Cd3HgTe4 in Pmm2
functional: TASK
computed VBM–CBM gap: 1.21 eV
lab value: Cd0.75Hg0.25Te (alloy, F-43m): optical gap 1.15 eV (film, electrodeposited as x = 0.72, annealed at 300 C with Hg loss, optical absorption)

Na3Ca3AlSb4 in P63mc
functional: r2SCAN+rVV10
E above hull: 0.0 meV per atom
cohesive energy per atom: 3.14 eV per atom
ρ_calc: 3.58 g/cm^3
energy of formation including the spin-orbit interaction: -0.874 eV per atom

La2YO3 in P-3m1, (0001)-plane biaxial strain: +1.2%
functional: DFT (PBEsol)
volume: 15.6 Å^3/atom

HfZrCS in P6_3mc
functional: r2SCAN meta-GGA
bulk modulus B_0: 178 GPa

Li6NIBr2 in C2/m
functional: r2SCAN meta-GGA
Bader volume averaged over Li sites: 3.9 Å³
Bader volume averaged over N sites: 34.2 Å³
Bader volume averaged over I sites: 54.3 Å³
Bader volume averaged over Br sites: 43.7 Å³

Cu3AgCl4 in I-42m, (001)-plane biaxial strain: -0.8%
functional: evGW@r2SCAN
computed lowest direct bandgap: 2.192 eV

tetragonal TlInSe2(110) with a face-centered cubic Al(100) overlayer
functional: r2SCAN+rVV10
smallest cross-interface atomic separation: 2.96 Å
interfacial dipole: 0.424 eV

BaSr2Re2O9 in R-3m
functional: HSE06 hybrid DFT
largest unsigned sphere-projected magnetic moment among rhenium sites: 0.37 Bohr magnetons

ScTiCu in P4/nmm
functional: r2SCAN meta-GGA
absolute value of the nuclear quadrupole coupling constant of titanium: 14.9 MHz
highest Ti NQR frequency: 3.19 MHz
zz component of the Cu electric-field-gradient tensor in its principal axis system: -3.16 ×10²¹ V/m²
EFG asymmetry parameter η at the Cu site: 0.00
absolute value of the nuclear quadrupole coupling constant of copper: 16.8 MHz
highest Cu NQR frequency: 8.40 MHz

Sr2LaFe2O7 in I4/mmm
functional: r2SCAN+U
d ln μ/d ln V of the magnetic moment μ: 0.06
K: 150 GPa

Ba3Au3Ga2 in Cmcm
functional: r2SCAN meta-GGA
resistivity–mean free path product along the worst axis: 42.5 ×10⁻¹⁶ Ω m²

Ni8Pt2Sn in C2/m
functional: r2SCAN meta-GGA
ħω_p: 4.09 eV
Fermi velocity v_F (rms): 2.62 ×10⁵ m/s
ρ_0 × λ: 11.2 ×10⁻¹⁶ Ω m²
lowest Drude plasma frequency: 3.73 eV
maximum plasma frequency: 4.30 eV
ρλ product along the best axis: 9.54 ×10⁻¹⁶ Ω m²

Ac6WO12 in R-3
functional: r2SCAN meta-GGA
valence-band separation E_v1 − E_v2: 0.00 eV

HfNbGa2 in Amm2
functional: r2SCAN meta-GGA
R at λ = 450 nm: 42 %
R at λ = 550 nm: 47 %
R at λ = 633 nm: 49 %
R at λ = 650 nm: 49 %

ErCrTeO6 in P-31c
functional: r2SCAN+U
mean phonon frequency ⟨ω⟩ for Er atoms: 125 1/cm
mean phonon frequency ⟨ω⟩ for Cr atoms: 334 1/cm
mean phonon frequency ⟨ω⟩ for Te atoms: 264 1/cm
mean phonon frequency ⟨ω⟩ for O atoms: 476 1/cm

(10-1)-oriented CuRuF6 surface in P-1, terminated by half a plane of F over 2 F and CuRu, from the bulk band edges
functional: r2SCAN meta-GGA
valence band maximum below the vacuum level: 7.16 eV

K2SeSO8 in P1
functional: HSE06 hybrid DFT
remark: doubtful: it relaxed to a cell whose proportions differ from the given one's by over 8%
E_form: -1.27 eV per atom

MgNb2O6 in Pbcn, F on O's site, site 8d at 0.08 0.12 0.59
functional: r2SCAN with HSE06 band edges
(+1/0) charge transition level above the VBM: 3.96 eV
(0/-1) charge transition level above the VBM: 4.19 eV

La2Yb2Te5 in Cmcm
functional: r2SCAN meta-GGA
E_form: -1.82 eV per atom

V6N in P-31m
functional: DFT (PBEsol)
min. optical phonon freq. at Γ (imag. as negative): -70.29 1/cm

CaMg2In5 in I4/mmm
functional: r2SCAN meta-GGA
nearest-neighbour Mg–In distance: 3.11 Å
nearest-neighbour Ca–In distance: 3.28 Å

Hf2ON2 in P1
functional: r2SCAN meta-GGA
m*_DOS (electrons): 1.8 m_e
conduction-band effective DOS at 300 K: 6.2e+19 per cm³
gap to the next-higher conduction band: 0.09 eV
effective hole mass: 1.5 m_e
density-of-states mass m_d* for holes: 2.6 m_e
N_v at 300 K: 1e+20 per cm³

CeIn2PuSe4 in P2/m
functional: r2SCAN+rVV10
nearest-neighbour Pu–Se distance: 2.93 Å
nearest-neighbour Ce–Se distance: 2.97 Å
nearest-neighbour In–Se distance: 3.26 Å

(011)-oriented RbHg2 surface in Imma, terminated by Hg over Hg and Rb
functional: r2SCAN meta-GGA
surface energy: 0.28 J m⁻²

RbMnSe2 in I-4m2
functional: r2SCAN+rVV10
absolute value of the nuclear quadrupole coupling constant of manganese: 5.78 MHz
highest Mn NQR frequency: 1.73 MHz
zz component of the Se electric-field-gradient tensor in its principal axis system: 6.91 ×10²¹ V/m²
EFG asymmetry parameter η at the Se site: 0.35

Cd2Fe3Si in R-3m, (0001)-plane biaxial strain: +2.4%
functional: HSE06 hybrid DFT
computed VBM–CBM gap: 0.00 eV

Cu2Sb-type MnAlGe
functional: TASK
density of states within about 0.2 eV of the Fermi energy: 0.412 states/eV per atom
DOS spin polarization near E_F: -28.31 %
highest spin magnetic moment among all atomic sites: 3.152 Bohr magnetons
lab value: ordered moment 1.4 μB (powder, for Mn, neutron diffraction)

Ba2GaTeSe5 in Cmc2_1
functional: r2SCAN+rVV10
Bader volume averaged over Ba sites: 26.9 Å³
Bader volume averaged over Ga sites: 15.4 Å³
Bader volume averaged over Te sites: 26.1 Å³
Bader volume averaged over Se sites: 34.0 Å³

C30H48O2 in P-1
functional: r2SCAN+rVV10
Bader volume averaged over C sites: 8.8 Å³
Bader volume averaged over H sites: 6.7 Å³
Bader volume averaged over O sites: 13.8 Å³

AcPd2Al3 in P6/mmm
functional: r2SCAN meta-GGA
bare intraband plasma frequency ħω_p: 5.65 eV
lowest unscreened intraband plasma energy over electric-field directions: 5.33 eV
lowest bulk plasmon energy: 13.83 eV
plasmonic quality factor −ε_1/ε_2 at 633 nm: 0.19
percentage of solar radiation absorbed by an opaque slab: 39 %
visible light transmittance of a 10 nm film: 29 %

HfSiO4 in I4_1/amd, P_{Si}-v_{Hf}
functional: r2SCAN meta-GGA
remark: the host may rearrange around P_Si–v_Hf(+1); P_Si–v_Hf can rearrange into a lower defect
association energy for P_{Si}[+1] + v_{Hf}[0] ⇌ (P_{Si}-v_{Hf})[+1] (energy released on pairing): 0.55 eV

Pt5Zn2Ge in Pbam
functional: r2SCAN meta-GGA
interband imaginary permittivity ε″ at 3 eV: 12
interband imaginary permittivity ε″ at 5 eV: 7.4